Simulation summary

| formula | space group | system | theory | remark | result | experimental value |
|---|---|---|---|---|---|---|
| 4H-CdI2 | No. 186 | - | HSEsol | - | net magnetization 0.00 μB per atom | - |
| VTaNbC3 | No. 107 | - | PET-OMAD-S (machine-learned potential) | - | bulk modulus 287 GPa | - |
| AlF3 | Pm-3m | - | r2SCAN+rVV10 | - | mass density 3.02 g/cm^3; E_hull (compound itself excluded from the hull) 18 meV atom⁻¹; E_coh 5.49 eV/atom | AlF3 (R-3c): density = 3.07 g/cm³ (288 to 298 K), cohesive energy = 2067.5 kJ/mol (298 K, enthalpy of atomisation at 298.15 K) |
| YHf2B6 | No. 166 | - | DFT (PBEsol) | - | V/N 10.4 A^3/atom | - |
| fluorite-type PtAl2 | Fm-3m | at 4.5 GPa | PET-OMat-S (machine-learned potential) | - | lowest optical phonon frequency at Γ (imaginary shown as negative) 237.8 1/cm | - |
| BaCl2 | No. 225 | constrained to the SrCl2 lattice | r2SCAN meta-GGA | - | theoretical Eg 6.18 eV | - |
| AgLaTe2 | No. 113 | - | r2SCAN meta-GGA | - | mass density 6.17 g/cm^3; E_coh 4.01 eV/atom | - |
| cotunnite-type ThO2 | - | - | r2SCAN meta-GGA | without LO-TO splitting | ω_max(Γ) 602 1/cm | ThO2 (Fm-3m): highest zone-centre phonon = 465.7 cm⁻¹ (Raman) |
| ThHfO4 | No. 88 | - | HSE06 hybrid DFT | - | theoretical Eg 6.54 eV | - |
| zinc-blende CdSe | - | -1.6% (001) biaxial strain | DFT (PBEsol) | - | polycrystalline shear modulus in the Voigt-Reuss-Hill approximation 14.96 GPa; Young's modulus E in the Hill approximation 41.11 GPa; ΔE vs. the undeformed cell 2.063 meV atom⁻¹; average in-plane stress (tensile positive) -0.687 GPa; νH 0.374 | CdSe (F-43m): Young's modulus = 53 GPa (film, on GaSb (211)B substrate, nanoindentation); unstrained CdSe (P63mc): shear modulus = 15.29 GPa (polycrystal, 295 K, from pulse-echo speeds of sound), Poisson's ratio = 0.38 (polycrystal, 295 K, from pulse-echo speeds of sound) |
| B2 PdCu | - | +2.4% (001) biaxial strain | DFT (PBE) | without LO-TO splitting | ω_max(Γ) 215 1/cm | - |
| Rb2PtS2 | No. 71 | - | HSE06 hybrid DFT | - | theoretical Eg 2.41 eV | - |
| CsAgYCl5 | No. 46 | - | the learned potential PET-MAD, at its own relaxed structure and not DFT's | - | equilibrium volume predicted by a machine-learned interatomic potential 27.36 A^3/atom; formation energy from geometry optimization with a machine learning interatomic potential alone -2.055 eV/atom; energy relative to competing phases after MLIP-only relaxation 60 meV atom⁻¹ | - |
| Cs3Mo2Cl9 | No. 160 | - | r2SCAN+U | - | mass density 3.51 g/cm^3; E_hull (compound itself excluded from the hull) -59 meV atom⁻¹ | - |
| D022 TiAl3 | - | - | rev-vdW-DF2 | - | enthalpy of formation -0.41 eV/atom | formation enthalpy = -34 kcal/mol |
| SnGe3Se4 | No. 8 | - | DFT (PBEsol) | - | mass density 5.899 g/cm^3; avg. NN distance rNN 2.695 Å; length of lattice vector a 7.036 Å; cell parameter along the b axis 3.983 Å; c 13.35 Å; conventional unit-cell parameter β 100.8 ° | - |
| Cs3RbCl4 | No. 221 | - | DFT (PBEsol) | - | polycrystalline shear wave velocity 1.468 km s⁻¹; Debye temperature from elastic wave velocities 143.0 K | - |
| YRh2B2 | No. 139 | - | r2SCAN meta-GGA | - | mass density 7.65 g/cm^3; E_coh 6.22 eV/atom; DOS at the Fermi level 0.25 per eV per atom | - |
| Ca2ZnAs2 | No. 36 | - | HSE06 hybrid DFT | - | net magnetization 0.00 μB per atom | - |
| MnV2O5 | No. 63 | - | r2SCAN meta-GGA | - | enthalpy of formation -2.48 eV/atom | - |
| TlLaMnO4 | No. 129 | - | r2SCAN meta-GGA | - | V/N 15.1 A^3/atom | - |
| Sc3Rh2Sn3 | No. 193 | treated as non-magnetic | r2SCAN meta-GGA | - | mass density 7.34 g/cm^3; E_coh 4.71 eV/atom; DOS at the Fermi level 0.627 per eV per atom | - |
| AgTe3 | No. 229 | - | r2SCAN meta-GGA | - | V/N 28.5 A^3/atom | AgTe3 (R3m): volume = 28.44 Å³/atom (diffraction) |
| CaGdRuH6 | F-43m | - | r2SCAN meta-GGA | - | bulk modulus 75 GPa | - |